Table 2. Electron affinity of some elements
Element	EA (eV)
Kr	unbound
Re	0.060
Sc	0.18
Cl	3.61
Cu	1.24
Hf	0.18
Nb	0.92
Cr	0.68
As	0.80
C	1.26